When Na2GeSe3 (P21/c) is calculated with DFT-HSE06, the calculated band gap Eg is 2.65 eV. Measurements on it find a band gap of 2.6 eV (absorption edge in optical transmission). When TaAl2C2 (Immm) is calculated with DFT-HSE06, the calculated band gap Eg is 0.00 eV. When FrRb2Ag3Sb2 (R-3m) is calculated with DD-PBE0, the calculated band gap Eg is 1.65 eV. We ran DFT-HSE06 on KAgTiTe3 (P21/m) and found that its calculated band gap Eg is 0.44 eV. We ran HLE17 on delafossite CuInO2 (R-3m) (+3.38% shear strain between [0001] and [11-20]) and found that its calculated band gap Eg is 0.88 eV. When GaCu4Pt (10-10) (P-3m1) (14.4 Å slab) is calculated with DFT-PBEsol, the calculated band gap Eg is 0.00 eV. When Al3PtTa2 (R-3m) is calculated with DFT (LDA), the calculated band gap Eg is 0.00 eV. When Co2RuGeSi2 (110) (P4mm) (8.1 Å slab) is calculated with DFT-HSE06, the calculated band gap Eg is 0.00 eV. We ran DFT-HSE06 on Pa3NpN7 (Cmcm) and found that its calculated band gap Eg is 2.21 eV. When Al3Ir2Hf (Pmc21) is calculated with DFT-r2SCAN, the calculated band gap Eg is 0.00 eV. When CdAg2SiS4 (I-42m) is calculated with HISS, the calculated band gap Eg is 2.62 eV. As measured, CdAg2SiS4 (Pmn21) has a band gap of 2.56 eV (powder, diffuse reflectance). When strontium germanate (Pm-3m) is calculated with GW (G0W0@r2SCAN), the calculated band gap Eg is 2.57 eV. When SrGeO3 (Pm-3m) is measured, the band gap is 2.7 eV (cubic perovskite). When VFe3O7 (R3) is calculated with r2SCAN+U, the calculated band gap Eg is 2.59 eV. We ran DFT-HSE06 on C28H24N2O2S (C2) and found that its calculated band gap Eg is 4.60 eV. We ran DFT-HSE06 on KCuHfS3 (Cmcm) and found that its calculated band gap Eg is 1.64 eV. Experimentally, it has an optical gap of 1.7 eV (roughly, at an unstated temperature, by diffuse reflectance, on a powder). We ran DFT-HSE06 on high-pressure δ-vanadium pentoxide (under biaxial strain of +4.5% in the (010) plane, other dimensions fixed) and found that its calculated band gap Eg is 2.60 eV. Experiment gives unstrained V2O5 (orthorhombic layered (Pmmn)) an optical gap of 2.3 eV (single crystal, 300 K, transmission EELS). When Ca4Pt4AlCd (Pmmm) is calculated with DFT-PBEsol, the calculated band gap Eg is 0.00 eV. We ran mBEEF on carbon dioxide (Pa-3) (at 4 GPa) and found that its calculated band gap Eg is 8.02 eV. When SnPbBa (P3m1) is calculated with DFT-r2SCAN, the calculated band gap Eg is 0.15 eV. We ran DFT-HSE06 on In3Ni2CuMg3 (P-62m) and found that its calculated band gap Eg is 0.00 eV. When B2CSe (I-42d) (constrained to the B2CS lattice) is calculated with M05, the calculated band gap Eg is 2.14 eV. When Ta4VMn5 (P4/mmm) (+2% biaxial strain in the (001) plane, other dimensions held) is calculated with DFT-PBEsol, the calculated band gap Eg is 0.00 eV. We ran DFT-HSE06 on C10H9BrN4OS (P-1) and found that its calculated band gap Eg is 3.19 eV. When zinc disulfide (Pa-3) is calculated with r2SCAN-L, the calculated band gap Eg is 1.64 eV. When it is measured, the band gap is 2.7 eV. When Sn2Te5 (C2/m) is calculated with HSEsol, the calculated band gap Eg is 0.49 eV. We ran DFT-HSE06 on CoS2O8 (C2/m) and found that its calculated band gap Eg is 2.33 eV. When CeNi (Cmcm) (+1% uniaxial strain along [010]) is calculated with DFT-HSE06, the calculated band gap Eg is 0.00 eV. In experiments on unstrained CeNi (Cmcm), the band gap is 0 eV (a metal, no gap). We ran DD-r2SCANH with spin-orbit coupling on BeCdSe2 (Pna21) and found that its calculated band gap Eg is 3.17 eV. When InBiSe2 (C2) is calculated with DFT-r2SCAN (remark: without spin-orbit coupling), the calculated band gap Eg is 0.45 eV. When Ni3Co3W2 (R32) is calculated with MVS, the calculated band gap Eg is 0.00 eV. We ran evGW0@r2SCAN on Cs2Pb2BrCl5 (Cm) and found that its calculated band gap Eg is 5.11 eV. When Te20O41 (P1) is calculated with DFT-HSE06, the calculated band gap Eg is 4.05 eV.